[r2SCAN+rVV10] glassy SiO2-Y2O3-K2O-CaO (18.4 mol% Y2O3, 8.2 mol% K2O and 7.6 mol% CaO, balance SiO2) (remark: a learned potential made the glass): density (d) = 3.272 g/cm³, elastic modulus = 69.995 GPa, average coordination number of the cations = 5.306, average bond length = 2.170 Å, formation energy E_f = -3.237 eV/atom
[r2SCAN+rVV10] RbAlS3 [Cc]: electron effective mass at 13° from c* = 1.7 m0, effective mass of electrons along the crystallographic b axis = 2.7 m0, electron effective mass at 13° from the a axis = 2.9 m0
[PBEsol] VMoIrRh [Pmmm]: mean density of states in a window of roughly ±0.2 eV centred on E_F = 0.858 states/eV per atom, mean Fermi velocity ⟨v_F⟩ = 5.042 10⁵ m/s, G_H = 148.6 GPa, isotropic Young's modulus in the Voigt–Reuss–Hill (VRH) scheme = 382.3 GPa, Drude plasma energy ħω_p averaged over directions = 7.232 eV, (ρλ)_avg over directions = 5.888 10⁻¹⁶ Ω m²
[r2SCAN+U] wurtzite manganese(II) oxide: compression modulus = 118 GPa; vs measured: MnO (Fm-3m): bulk modulus = 148 GPa (350 K, adiabatic)
[r2SCAN+rVV10] C12H7Br2N [P2_1]: volume per atom = 11.3 Å³/atom; vs measured: volume = 11.95 Å³/atom (296 K, diffraction)
[r2SCAN with spin–orbit coupling] Rb2ZnH4 [Pnma], n-type conduction: thermoelectric power (TEP) at 900 K with doping of 1e+18 per cubic centimetre = -702 μV K⁻¹, thermoelectric power (TEP) at 900 K with doping of 1e+19 per cubic centimetre = -504 μV K⁻¹, thermoelectric power (TEP) at 900 K with doping of 1e+20 per cubic centimetre = -307 μV K⁻¹, thermoelectric power (TEP) at 900 K with doping of 1e+21 per cubic centimetre = -123 μV K⁻¹
[r2SCAN+U] BaSr7CoFe7O24 [R3m]: NN Fe–O separation = 1.91 Å, NN Co–O separation = 1.93 Å, NN Sr–O separation = 2.67 Å, NN Ba–O separation = 2.77 Å
[LDA] SiH3I [Pmn2_1]: volume per atom = 16.3 Å³/atom; vs measured: SiH3I (P21/c): volume = 19.59 Å³/atom (diffraction)